DFT results

| compound | symmetry | theory | result | experiment |
|---|---|---|---|---|
| B2 CaHg | - | DFT (PBEsol) | ρph(300 K) along the most conductive axis 11.09 μΩ·cm; ρ_max/ρ_min over crystal directions 1.00; line resistivity at 8 nm linewidth and 300 K (square cross-section) 17.5 μΩ·cm | - |
| tetragonal AuTl2 | I4/mcm, No. 140 | DFT (r2SCAN) | ρph(300 K) along the most conductive axis 41.64 μΩ·cm | - |
| BaPt2 | Fd-3m | DFT (PBEsol) | ρph(300 K) along the most conductive axis 26.04 μΩ·cm; ρ_max/ρ_min over crystal directions 1.00; ρph(77 K) from Ziman's resistivity formula 5.53 μΩ·cm; relative temperature coefficient of the electron-phonon resistivity, d(ln ρ)/dT, at 300 K 0.34 % per K; electron momentum relaxation time at 300 K (Drude model) 13.5 fs; PBEsol plasma energy 3.73 eV | - |
| hexagonal LaAlSi | P6_3/mmc, No. 194 | DFT (PBEsol) | ρph(300 K) along the most conductive axis 25.37 μΩ·cm; ρ_max/ρ_min over crystal directions 1.57; ρph(77 K) from Ziman's resistivity formula 4.02 μΩ·cm; relative temperature coefficient of the electron-phonon resistivity, d(ln ρ)/dT, at 300 K 0.38 % per K; electron momentum relaxation time at 300 K (Drude model) 26.9 fs; PBEsol plasma energy 2.51 eV | LaAlSi (I41md): plasma energy = 1.49 eV (single crystal, 295 K, infrared reflectivity) |
| monoclinic CsNi2Sb2 | C2/m, No. 12 | DFT (r2SCAN) | ρph(300 K) along the most conductive axis 39.66 μΩ·cm; ρ_max/ρ_min over crystal directions 11.01; phonon contribution to the resistivity at 77 K (Ziman formula, r2SCAN meta-GGA) 13.57 μΩ·cm; temperature coefficient of the phonon-limited resistivity at 300 K in r2SCAN 0.34 % per K; Drude relaxation time at 300 K (r2SCAN) 9.1 fs; Drude plasma frequency calculated with r2SCAN 2.97 eV | - |
| trigonal Li4Ni5Al9 | P-3m1, No. 164 | DFT (PBEsol) | ρph(300 K) along the most conductive axis 6.99 μΩ·cm; ρ_max/ρ_min over crystal directions 1.50; ρph(77 K) from Ziman's resistivity formula 0.72 μΩ·cm; relative temperature coefficient of the electron-phonon resistivity, d(ln ρ)/dT, at 300 K 0.411 % per K; electron momentum relaxation time at 300 K (Drude model) 20.0 fs; PBEsol plasma energy 5.58 eV | - |
| tetragonal Li2NiSn2 | I4_1/amd, No. 141 | DFT (r2SCAN) | ρph(300 K) along the most conductive axis 11.25 μΩ·cm; ρ_max/ρ_min over crystal directions 1.55; phonon contribution to the resistivity at 77 K (Ziman formula, r2SCAN meta-GGA) 2.12 μΩ·cm; temperature coefficient of the phonon-limited resistivity at 300 K in r2SCAN 0.366 % per K; Drude relaxation time at 300 K (r2SCAN) 12.8 fs; Drude plasma frequency calculated with r2SCAN 5.48 eV | - |
| trigonal Li3Pd2Ag | P-3m1, No. 164 | DFT (r2SCAN) | ρph(300 K) along the most conductive axis 2.79 μΩ·cm; ρ_max/ρ_min over crystal directions 7.61; phonon contribution to the resistivity at 77 K (Ziman formula, r2SCAN meta-GGA) 0.65 μΩ·cm; temperature coefficient of the phonon-limited resistivity at 300 K in r2SCAN 0.371 % per K; Drude relaxation time at 300 K (r2SCAN) 29.2 fs; Drude plasma frequency calculated with r2SCAN 6.54 eV | - |
| Sc3Ti2N5 | I4/mmm | DFT (r2SCAN) | ρph(300 K) along the most conductive axis 40.42 μΩ·cm; ρ_max/ρ_min over crystal directions 3.21; phonon contribution to the resistivity at 77 K (Ziman formula, r2SCAN meta-GGA) 7.07 μΩ·cm; temperature coefficient of the phonon-limited resistivity at 300 K in r2SCAN 0.398 % per K; Drude relaxation time at 300 K (r2SCAN) 6.0 fs; Drude plasma frequency calculated with r2SCAN 3.93 eV | - |
| hexagonal ZrOsP | P-62m, No. 189 | DFT (PBEsol) | ρph(300 K) along the most conductive axis 76.37 μΩ·cm; ρ_max/ρ_min over crystal directions 5.75; ρph(77 K) from Ziman's resistivity formula 32.77 μΩ·cm; relative temperature coefficient of the electron-phonon resistivity, d(ln ρ)/dT, at 300 K 0.36 % per K; electron momentum relaxation time at 300 K (Drude model) 2.9 fs; PBEsol plasma energy 3.14 eV | - |
| trigonal PtTe2 | P-3m1, No. 164 | DFT (r2SCAN) | ρph(300 K) along the most conductive axis 32.96 μΩ·cm | - |
| FeB-type YNi | Pnma, No. 62 | DFT (PBEsol) | ρph(300 K) along the most conductive axis 28.43 μΩ·cm; ρ_max/ρ_min over crystal directions 1.89; ρph(77 K) from Ziman's resistivity formula 6.60 μΩ·cm; relative temperature coefficient of the electron-phonon resistivity, d(ln ρ)/dT, at 300 K 0.35 % per K; electron momentum relaxation time at 300 K (Drude model) 10.5 fs; PBEsol plasma energy 3.61 eV | - |
| tetragonal NaMgIn2 | P4/mmm, No. 123 | DFT (PBEsol) | ρph(300 K) along the most conductive axis 6.51 μΩ·cm; ρ_max/ρ_min over crystal directions 2.86; ρph(77 K) from Ziman's resistivity formula 1.74 μΩ·cm; relative temperature coefficient of the electron-phonon resistivity, d(ln ρ)/dT, at 300 K 0.34 % per K; electron momentum relaxation time at 300 K (Drude model) 10.2 fs; PBEsol plasma energy 7.59 eV | - |
| LiBi2 | Fm-3m | DFT (PBEsol) | ρph(300 K) along the most conductive axis 14.81 μΩ·cm; ρ_max/ρ_min over crystal directions 1.00; line resistivity at 8 nm linewidth and 300 K (square cross-section) 19.8 μΩ·cm | - |
| rhombohedral Li3Cu2P2 | R-3m, No. 166 | DFT (PBEsol) | ρph(300 K) along the most conductive axis 23.03 μΩ·cm; ρ_max/ρ_min over crystal directions 2.67; ρph(77 K) from Ziman's resistivity formula 5.27 μΩ·cm; relative temperature coefficient of the electron-phonon resistivity, d(ln ρ)/dT, at 300 K 0.37 % per K; electron momentum relaxation time at 300 K (Drude model) 10.2 fs; PBEsol plasma energy 4.05 eV | - |
| rhombohedral Ba3Hg4Te | R-3m, No. 166 | DFT (PBEsol) | ρph(300 K) along the most conductive axis 80.81 μΩ·cm; ρ_max/ρ_min over crystal directions 3.88; ρph(77 K) from Ziman's resistivity formula 25.80 μΩ·cm; relative temperature coefficient of the electron-phonon resistivity, d(ln ρ)/dT, at 300 K 0.34 % per K; electron momentum relaxation time at 300 K (Drude model) 5.4 fs; PBEsol plasma energy 2.91 eV | - |
| ZrCuSiAs | P4/nmm | DFT (PBEsol) | ρph(300 K) along the most conductive axis 14.08 μΩ·cm; ρ_max/ρ_min over crystal directions 2.84; ρph(77 K) from Ziman's resistivity formula 1.67 μΩ·cm; relative temperature coefficient of the electron-phonon resistivity, d(ln ρ)/dT, at 300 K 0.40 % per K; electron momentum relaxation time at 300 K (Drude model) 26.3 fs; PBEsol plasma energy 3.22 eV | - |
| Na2Ca2Rh3H12 | Fmmm | DFT (PBEsol) | ρph(300 K) along the most conductive axis 3.40 μΩ·cm; ρ_max/ρ_min over crystal directions 1.10; ρph(77 K) from Ziman's resistivity formula 0.31 μΩ·cm; relative temperature coefficient of the electron-phonon resistivity, d(ln ρ)/dT, at 300 K 0.627 % per K; electron momentum relaxation time at 300 K (Drude model) 71.6 fs; PBEsol plasma energy 4.41 eV | - |
| rhombohedral RbNi3HgS2 | R-3m, No. 166 | DFT (PBEsol) | ρph(300 K) along the most conductive axis 6.40 μΩ·cm; ρ_max/ρ_min over crystal directions 378.87; ρph(77 K) from Ziman's resistivity formula 1.46 μΩ·cm; relative temperature coefficient of the electron-phonon resistivity, d(ln ρ)/dT, at 300 K 0.37 % per K; electron momentum relaxation time at 300 K (Drude model) 54.3 fs; PBEsol plasma energy 3.06 eV | - |
| hexagonal Ti2InB | P6_3/mmc, No. 194 | DFT (PBEsol) | ρph(300 K) along the most conductive axis 16.10 μΩ·cm; ρ_max/ρ_min over crystal directions 4.80; ρph(77 K) from Ziman's resistivity formula 3.11 μΩ·cm; relative temperature coefficient of the electron-phonon resistivity, d(ln ρ)/dT, at 300 K 0.39 % per K; electron momentum relaxation time at 300 K (Drude model) 12.5 fs; PBEsol plasma energy 4.23 eV | - |
| Ti3Mo2Zn | P-3m1 | DFT (PBEsol) | ρph(300 K) along the most conductive axis 45.25 μΩ·cm; ρ_max/ρ_min over crystal directions 1.14; ρph(77 K) from Ziman's resistivity formula 6.17 μΩ·cm; relative temperature coefficient of the electron-phonon resistivity, d(ln ρ)/dT, at 300 K 0.37 % per K; electron momentum relaxation time at 300 K (Drude model) 8.0 fs; PBEsol plasma energy 3.61 eV | - |
| orthorhombic PtCuZn | Cmmm, No. 65 | DFT (PBEsol) | ρph(300 K) along the most conductive axis 3.72 μΩ·cm; ρ_max/ρ_min over crystal directions 2.07; ρph(77 K) from Ziman's resistivity formula 1.01 μΩ·cm; relative temperature coefficient of the electron-phonon resistivity, d(ln ρ)/dT, at 300 K 0.35 % per K; electron momentum relaxation time at 300 K (Drude model) 21.3 fs; PBEsol plasma energy 6.55 eV | - |
| orthorhombic Sr4InGe3 | Pmm2, No. 25 | DFT (r2SCAN) | ρph(300 K) along the most conductive axis 26.74 μΩ·cm | - |
| hexagonal WRh3 | P6_3/mmc, No. 194 | DFT (r2SCAN) | ρph(300 K) along the most conductive axis 19.03 μΩ·cm | - |